According to HSE06 hybrid DFT, a Co-on-Ir substitution (next to 4 Ir and 4 Ni) in Ir5La2Ni5 (space group Pmmm, no. 47) (1 in 10) has a density of states N(E) averaged over approximately EF ± 0.4 eV of 0.566 states/eV per atom.

At the r2SCAN meta-GGA level, K2Mg3O4 (space group C2/c) shows an E_hull of 40 meV per atom, a cohesion energy of 4.36 eV/atom and a D_calc of 2.69 g/cc.

According to HSE06 hybrid DFT, a neutral Y vacancy defect in HfPt6Y (space group P4/mmm, no. 123) (32-atom cell) has a density of states N(E) averaged over approximately EF ± 0.4 eV of 0.528 states/eV per atom.

At the DFT (PBEsol) level, AuCuGe2Sr (space group I-4m2, no. 119) (+2.25% biaxial strain in the (001) plane) (remark: without LO-TO splitting) shows a top zone-centre optical mode of 213 cm⁻¹.

According to r2SCAN+rVV10, ScPSe4 (space group C2/m) has a shear elastic modulus of 12.2 GPa, a Young modulus of 31.4 GPa, a Poisson's ratio ν of 0.28, a D_calc of 4.20 g/cc, a bulk modulus B of 21.0 GPa and a universal anisotropy index (5G_V/GR + KV/KR − 6) of 4.4.

At the r2SCAN+rVV10 level, Ga(111)/InAs(110) (remark: this method failed a lab check: work of separation) shows a W_sep of 1.13 J/m2.

At the r2SCAN meta-GGA level, NdGa2Al2 (space group I4/mmm) shows a percentage lattice strain Δa/a at 1% volume dilatation of 0.34 and a percent change in lattice parameter c per 1% change in volume of 0.32.

According to DFT-LDA, GaPuZn (space group Imma, no. 74) (remark: doubtful: it includes the strain energy of another functional's geometry) has a formation energy referenced to the Fd-3m phases of PuZn2 and PuGa2 of -35.16 meV per atom.

At the r2SCAN meta-GGA level, Au3Er3Sb4 (space group I-43d, no. 220) (remark: 4f levels left out) shows a band gap pressure coefficient of -3.3 meV/GPa, a calculated band gap volume deformation potential of 0.30 eV, a calculated logarithmic volume derivative of the minimum direct bandgap of -1.21 eV and a bulk modulus B of 89.9 GPa.

At the HSE06 hybrid DFT level, K2Zn(NH2)4 (space group P21/c) shows a calculated minimum direct energy gap of 3.73 eV and a calculated band gap in the presence of spin-orbit coupling of 3.73 eV.

According to r2SCAN meta-GGA, Rb2AgAsS4 (space group P-1) has a band gap Eg neglecting spin-orbit coupling (r2SCAN) of 1.90 eV.

According to r2SCAN meta-GGA, Co3S2Sn2 (space group R-3m, no. 166) has an average volume per atom of 15.4 Å3/atom. Measurements on it find a volume of 15.54 Å³/atom (diffraction).